Simulation summary

DyOF (R3̄m, #166); r²SCAN; stiffness matrix element C11 256 GPa; stiffness matrix element C12 111 GPa; stiffness matrix element C13 107 GPa; stiffness matrix element C33 228 GPa; stiffness matrix element C44 86.0 GPa; stiffness matrix element C14 25.3 GPa
LaMg2Zn2Sn2 (R-3m); r²SCAN; cell volume per atom 23 Å³ per atom
KTl2InF6 (I4/m); r²SCAN; theoretical bandgap 4.4 eV
LiTaN₂ (C2/c, #15); r²SCAN; E(VB) − E(VB−1) 0.01 eV
KH₂At (P2₁/m, #11); r2SCAN+rVV10 (remark: The exfoliation energy lies outside the usual range, so it may be wrong); E_exf per unit area 3.1 meV/Å²; energy cost per atom of exfoliating a layer 10 meV/atom; exfoliation energy of the unrelaxed monolayer 4.0 meV/Å²; single-layer ionization energy (IE) 5.71 eV
La₂PtAu₃Ga₄ (P4̄m2, #115); r²SCAN; electron occupation of the 5d subshell per gold atom 9.5; centre of gravity of the occupied Au 5d states with respect to the Fermi energy -5.31 eV; electron occupation of the 4s subshell per gallium atom 1.2; centre of gravity of the occupied Ga 4s states with respect to the Fermi energy -6.67 eV; electron occupation of the 4p subshell per gallium atom 2.3; centre of gravity of the occupied Ga 4p states with respect to the Fermi energy -3.14 eV
Ti6SnN3 (Cmcm); r2SCAN, for its lowest face; surface energy 1.49 J/m^2; electron work function 3.72 eV
La₂PdPtAl₂ (Pmc2₁, #26); r²SCAN; electron occupation of the 5d subshell per lanthanum atom 2.2; centre of gravity of the occupied La 5d states with respect to the Fermi energy -2.59 eV; electron occupation of the 4f subshell per lanthanum atom 0.2; centre of gravity of the occupied La 4f states with respect to the Fermi energy -2.18 eV; electron occupation of the 4d subshell per palladium atom 9.2; centre of gravity of the occupied Pd 4d states with respect to the Fermi energy -3.72 eV
Gd(OH)3 (P63/m); r²SCAN; cell volume per atom 9 Å³ per atom; vs expt.: volume 9.00 Å³/atom (diffraction)
Cs₂H₂FCl₃ (Fmm2, #42), +2.4% uniaxial strain along [100], other dimensions held; HSE06+BSE; Eb^exc of the direct-exciton ground state 1.035 eV; energy of the first bright exciton 5.008 eV; n(589 nm) with excitonic effects 1.676
Ti₄Al₂ON (P3̄m1, #164); r²SCAN; K0 167 GPa
Ba₃Zn₂Sb₂As₂ (C2/m, #12); r2SCAN+rVV10; reflectance at 450 nm 42 %; reflectance at 550 nm 42 %; reflectance at 633 nm 38 %; reflectance at 650 nm 37 %